Crystal, Symmetry, System, Method, Remark, Result, experiment
NbNiBe4, Cmmm, -, r2SCAN, -, net magnetic moment 0.00 μB/atom, -
alpha-BaZn2P2, -, start: r²SCAN, GW (G₀W₀@r2SCAN), -, calculated band gap 1.04 eV, -
tetragonal calcium thioaluminate, I-4, -, r2SCAN, -, volume 23.2 Å³/atom, -
monoclinic diarsenic trioxide, C2, -, HSE06, -, calculated least direct gap 5.21 eV, "As2O3 (monoclinic, P21/c): band gap = 4.0 eV"
rhombohedral BaPbTi2O6, R3m, -, r2SCAN, -, volume 12.8 Å³/atom, -
NaCl-type strontium monotelluride, -, uniaxial strain ε = -3% along [001], PW91, -, "energy relative to the unstrained cell 9.105 meV/atom; uniaxial stress, positive in tension -2.662 GPa", -
cubic Ba2CaSeO6, Fm-3m, -, PBE, -, density 5.73 g/cm³; energy above competing phases -24 meV/atom; cohesive energy 4.84 eV/atom, -
Ge2SSe, -, "neutral Ge(S) center in a sheet, 36-atom host supercell, chemical potentials taken from the elemental phases", LDA, doubtful: it includes the strain energy of another functional's geometry, formation energy 2.61 eV, -
orthorhombic Rb3Au6Hg, Cmmm, -, r2SCAN, -, density 9.65 g/cm³; energy above competing phases 27 meV/atom; cohesive energy 2.60 eV/atom; states at Fermi level 0.25 per eV per atom, -
trigonal CSi3, P3m1, -, PBEsol, -, volume 14.5 Å³/atom, -
orthorhombic NbWO5, Amm2, -, "a learned potential, which relaxed it where DFT didn't", -, "volume, as a learned potential alone relaxes it 13.33 Å³ per atom; formation energy, as a learned potential alone relaxes it -2.420 eV per atom; energy above rivals, as a learned potential alone relaxes it 85 meV per atom", -
Th2BeSiC, R3m, no spin, r2SCAN, -, density 8.87 g/cm³; cohesive energy 6.16 eV/atom; states at Fermi level 0.26 per eV per atom, -
HfPtSi, F-43m, -, GW (G₀W₀@PBEsol), -, calculated smallest direct gap 2.654 eV, -
cubic diamond (carbon), -, (001) in-plane biaxial strain of -1%, PBEsol, -, lowest optical phonon at the zone centre (negative if imaginary) 1324 cm⁻¹; mean lattice thermal conductivity at 300 K 2564 W/(m K); lattice thermal conductivity across the c axis at 300 K 2550 W/(m K); lattice thermal conductivity along the c axis at 300 K 2592 W/(m K); mean lattice thermal conductivity at 300 K with a single isotope of each element 3507 W/(m K), "unstrained C (Fd-3m): thermal conductivity = 2200 W/(m K) (300 K); unstrained C (diamond, Fd-3m): thermal conductivity = 2000 W/(m K) (type I)"
monoclinic Na2Mn3Cl8, C2/m, -, r2SCAN, -, calculated least direct gap 3.66 eV, -
shandite-type Ni3Sn2S2, -, uniaxial strain ε = +2.4% along [0001], MACE-MPA-0 (machine-learned potential), -, "energy relative to the unstrained cell 2.888 meV/atom; uniaxial stress, positive in tension 2.273 GPa", -
rhombohedral HfSi5N8, R-3m, -, GFN1-xTB (tight binding), -, hole mass (harmonic mean over directions) 1.025 m_e, -
orthorhombic silver(I) selenide, Cmcm, "(100) surface, 4.5 Å thick film", HSE06@PBE, -, calculated smallest direct gap 2.808 eV, bulk Ag2Se (P212121): band gap = 0.07 eV (approximate)
gamma-titanium monoaluminide, P4/mmm, at p = 6 GPa, EAM (force field), -, lowest optical phonon at the zone centre (negative if imaginary) 300.6 cm⁻¹, -
tetragonal Mn2SbI, P4mm, -, r2SCAN+rVV10, -, density 5.08 g/cm³; energy above competing phases 247 meV/atom; cohesive energy 2.98 eV/atom, -
hexagonal boron nitride, P-6m2, "nanosheet, 4-layer stack", PET-OMat-S (machine-learned potential), doubtful: it includes the strain energy of another functional's geometry, cleavage energy -0.08 J/m2, -
Ca3Bi2, P-3m1, -, LDA, -, volume 32.7 Å³/atom, -
antifluorite Rb2S, Fm-3m, -1.6% biaxial strain in the (001) plane, MS2, -, volume 38.0 Å³/atom, unstrained Rb2S (Fm-3m): volume = 37.31 Å³/atom (diffraction)
rhombohedral Rb2LiGaF6, R-3m, -, r2SCAN, without LO-TO splitting, highest zone-center phonon frequency 543 cm-1, -